Computed values

PdTe2 [P-3m1] | PET-MAD-S 1.6 (machine-learned potential) | lowest zone-centre optic mode frequency (negative when imaginary) 78.75 cm-1
Na₄CoS₄ [P-42₁c, #114] | r2SCAN meta-GGA | net magnetic moment μ 0.00 μ_B/atom
LiZnGa [P-6m2, #187] | a learned potential, on slabs that it relaxed and DFT didn't | weighted surface energy ⟨γ⟩ from the Wulff construction (slabs optimised with an ML potential, not with DFT) 0.91 J m⁻² | fractional contribution of the dominant facet family to the Wulff surface area, using MLFF-relaxed rather than DFT-relaxed slabs 40 % | Wulff shape flatness (MLIP-relaxed slabs, no DFT relaxation) 1.29 | equilibrium morphology elongation (slabs optimised with an ML potential, not with DFT) 1 | equilibrium morphology sphericity (slabs optimised by ML potential, not by DFT) 0.95
nickeline (NiAs), double counting: fixed, kelvin: 600 | PBEsol+DMFT at 600 K with a fixed double counting | magnetic-ion character at the poorer band edge in DMFT, set to 0 if gapless or if a wide band determines the gap 0.0 %
CuAu-ordered CuInS₂ | r2SCAN meta-GGA | density ρ 4.73 g/cm³ | ΔE vs. competing phases -48 meV per atom; vs measured: CuInS2 (chalcopyrite, I-42d): density = 4.75 g/cm³
Ag₂BaZrS₄ [I-42m, #121] | HSE06 hybrid DFT | theoretical Eg (direct) 2.03 eV
K₂PdO₂ [Immm, #71], (010) face, thickness t = 7.9 Å | DFT-LDA (remark: doubtful: it includes the strain energy of another functional's geometry) | E_surf 0.67 J m⁻²
Fe₇NiRh [R3, #146] | r2SCAN meta-GGA | E_f -0.07 eV per atom
Bi₂FeGaO₆ [C2/m, #12] | r2SCAN+U | density ρ 7.44 g/cm³ | ΔE vs. competing phases 32 meV per atom
K3NiO2 [I4/mmm] | r2SCAN meta-GGA | net magnetic moment μ 0.00 μ_B/atom
KAg₂P [Fddd, #70] | r2SCAN+rVV10 | density ρ 4.03 g/cm³ | ΔE vs. competing phases 192 meV per atom | cohesive energy 2.81 eV per atom
(PO₂I₂)(P₂I₅) [P1, #1] | optB86b-vdW | E_f -0.38 eV per atom
AlH3 [R-3c], at 1.5 GPa | HSE06@PBE | theoretical band gap 3.76 eV; vs measured: AlH3 (R-3c) at ambient pressure: optical gap = 3.72 eV (powder, UV-vis diffuse reflectance absorption edge)
LiCu2PS4 [I-42m] | HSE06 hybrid DFT | net magnetic moment μ 0.00 μ_B/atom
LuLi [Pm-3m, #221], in the unit cell of LuAu | r2SCAN meta-GGA | single-crystal elastic constant C44 35.46 GPa | intraband plasma frequency ωp (isotropic average) 4.210 eV | orientation-averaged ρλ product 12.61 10⁻¹⁶ Ω m² | isotropic Poisson ratio (VRH) 0.268 | polycrystalline longitudinal sound velocity 3.446 km s⁻¹
inverse perovskite Sc₃InC | PET-OMat-S (machine-learned potential) | lowest zone-centre optic mode frequency (negative when imaginary) 132.8 cm-1
Mo₂S₃Se [Pm, #6], nanosheet, 2-layer-thick film | r2SCAN+D3(BJ) | cleavage energy 0.47 J m⁻²
Hg3ZrF6 [R-3] | rev-vdW-DF2 | E_f -2.38 eV per atom
Ba₂Co₂O₅ [Pmn2₁, #31] | r2SCAN+U | density ρ 5.50 g/cm³
half-Heusler ZrNiGe | HSE06 hybrid DFT | theoretical Eg (direct) 1.42 eV | density ρ 7.41 g/cm³
LiSn [I2₁3, #199] | DFT (PBEsol) | ρph(300 K) along the most conductive axis 20.28 μΩ-cm | resistivity anisotropy ρ_max/ρ_min 1.00 | phonon-limited electrical resistivity at 77 K from the Ziman formula 4.13 μΩ-cm | phonon-limited (1/ρ)(dρ/dT) at T = 300 K 0.35 % per K | Drude relaxation time at 300 K 5.8 fs | Drude plasma frequency ωp from PBEsol 6.47 eV
K₂In₂Al₃F₁₃ [C2/m, #12] | r2SCAN+rVV10 | mean atomic volume 13.9 Å³/atom
ZnAl₂O₄ spinel | r2SCAN meta-GGA | theoretical band gap 4.77 eV
Pb(BH4)2 [P-3m1] | r2SCAN meta-GGA | net magnetic moment μ 0.00 μ_B/atom